Computed values

1. α-YSF (space group P4/nmm, no. 129): r2SCAN+rVV10 volume 16.1 Å³ per atom [measured: YSF (P63/mmc): volume 19.88 Å³/atom (diffraction)]
2. KTaF6 (space group P42/mcm): r2SCAN+rVV10 volume 16.2 Å³ per atom
3. CaZn5 (space group P6/mmm): r2SCAN meta-GGA volume 17.0 Å³ per atom
4. CaNiO3 (space group P6_322, no. 182): r2SCAN+U volume 12.2 Å³ per atom
5. Pd: DFT (PBE) volume 15.3 Å³ per atom [measured: volume 14.75 Å³/atom (diffraction)]
6. TaAl2 (space group P6/mmm, no. 191): PET-OMAD-S (machine-learned potential) volume 15.9 Å³ per atom
7. Fe5GeTe2 (space group I4/mmm, no. 139): r2SCAN+rVV10 volume 17.1 Å³ per atom
8. RbSrBr3 (space group Pnma): r2SCAN+rVV10 volume 37.5 Å³ per atom
9. CsTi3Bi5 (space group P6/mmm): r2SCAN meta-GGA volume 31.6 Å³ per atom
10. LiF: PET-MAD-S 1.6 (machine-learned potential) volume 8.0 Å³ per atom [measured: volume 8.17 Å³/atom (diffraction)]
11. InBPSb (space group R3m, no. 160), +3% biaxial strain parallel to (0001): PET-OMat-S (machine-learned potential) volume 23.4 Å³ per atom
12. Tm4NiGe3 (space group Cm, no. 8): DFT (PBE) volume 21.5 Å³ per atom
13. Mg3TeO6 (space group R3): r2SCAN meta-GGA volume 10.5 Å³ per atom
14. HgTh2N2Se2 (space group P-4m2): HSE06 hybrid DFT volume 22.4 Å³ per atom
15. YRh2In (space group Fm-3m, no. 225): r2SCAN meta-GGA volume 18.0 Å³ per atom
16. rosiaite-type PbSb2O6: DFT (PBEsol) volume 14.7 Å³ per atom [measured: volume 14.54 Å³/atom (diffraction)]
17. NaInO2 (space group R-3m, no. 166), +1.2% biaxial strain parallel to (0001): AM05 volume 12.8 Å³ per atom
18. Er(OH)3 (space group P63/m): r2SCAN meta-GGA volume 8.3 Å³ per atom [measured: volume 8.50 Å³/atom (diffraction)]
19. hexagonal LaCl3 (space group P63/m): PET-OMat-S (machine-learned potential) volume 27.3 Å³ per atom
20. face-centered cubic U, spin-unpolarized: DFT (PBE) volume 21.7 Å³ per atom [measured: U (Im-3m): volume 22.22 Å³/atom (diffraction)]
21. Ho3Mg3PtIn2 (space group P-62m, no. 189): r2SCAN meta-GGA volume 23.6 Å³ per atom
22. HfAu2Al (space group Fm-3m, no. 225): DFT (PBEsol) volume 17.4 Å³ per atom
23. ZrTaC2 (space group P-6m2, no. 187): DFT (PBEsol) volume 11.7 Å³ per atom
24. Ba2MgBr6 (space group Fm-3m, no. 225): DFT (PBE) volume 31.3 Å³ per atom